Simulation summary

zinc-blende BP [F-43m], +2.4% uniaxial strain along [111] by DFT (PBEsol) => volume 11.8 Å³ per atom [observed: unstrained BP (F-43m): volume 11.77 Å³/atom (diffraction)]
Ca3AlN [Pm-3m] by r2SCAN meta-GGA => volume 23.4 Å³ per atom
CaEuAs2 [P-6m2] by r2SCAN meta-GGA => volume 27.2 Å³ per atom
Cu2Al3AsSe4 [I-4m2] by DFT (PBEsol) => volume 21.6 Å³ per atom
LiBO2 [Cmc2_1, no. 36] by HSE06 hybrid DFT => volume 6.9 Å³ per atom [observed: LiBO2 (P21/c): volume 9.26 Å³/atom (diffraction)]
NaGaTe2 [I-42d, no. 122] by HSEsol => volume 33.0 Å³ per atom
sinoite (Si2N2O) by PET-OMat-S (machine-learned potential) => volume 12.2 Å³ per atom [observed: volume 11.82 Å³/atom (diffraction)]
SiGe [Imm2] by DFT (PBEsol) => volume 22.5 Å³ per atom